With hybrid DFT (HSE06), we obtain for tetragonal Mo1 Ta3 in I4/mmm a density of states N(E) averaged over approximately E_F ± 0.2 eV of 0.845 states/eV per atom.

Calculations on tetragonal Au1 Ga3 Mg4 in P4/mmm with DFT (r2SCAN) yield a partial DOS of Au 5d states at E_F per eV and Au atom of 0.062, a partial DOS of Ga 4s states at E_F per eV and Ga atom of 0.095 and a partial DOS of Ga 4p states at E_F per eV and Ga atom of 0.44.

Calculations on rhombohedral Ba2 Cr1 O6 Ru1 in R3̄m with DFT (r2SCAN) yield a shear modulus G of 63 GPa and an elastic modulus of 163 GPa.

With DFT (PBEsol), we obtain for hexagonal Ga2 Gd1 in P6/mmm a density of 7.965 g/cm3, an average nearest-neighbor distance of 2.665 Å, an a-axis length of 4.186 Å, a lattice constant c of 4.076 Å and an average distance from Ga to its 3 nearest neighbors of 2.417 Å. When it is measured, a = 4.223, c = 4.137 Å (diffraction).

With hybrid DFT (HSE06), we obtain for a neutral Ti vacancy in Ti3Nb3Ge2Si in P31m (27-atom cell, from the pure elements) (remark: doubtful: it includes the strain energy of another functional's geometry) a formation enthalpy of 1.80 eV.

Calculations on substitutional Ni on the Rh site in cubic Hg1 Rh2 Se4 in Fd3̄m (Δμ at the growth limit of lowest defect ΔH_f) with r²SCAN with HSE06 band edges yield a formation energy with the Fermi level at midgap of 0.40 eV.

Calculations on Sr2MgPt4In3 in P-4m2 with DFT (r2SCAN) yield a 400–700 nm absorption cross section per volume of a sphere in water in the small-particle limit of 29 μm²/μm³ and a 700–1350 nm absorption cross section per volume of a sphere in water in the small-particle limit of 5.2 μm²/μm³.

Calculations on ScTlSe2O8 in P-3m1 with HSE06+BSE (remark: doubtful: the result may have an error that comes from the set-up or the analysis) yield a ground-state direct-exciton binding energy of 1.696 eV, a lowest dipole-allowed exciton energy of 3.535 eV and an energy at which optical absorption first reaches 10 per micrometre of 4.346 eV.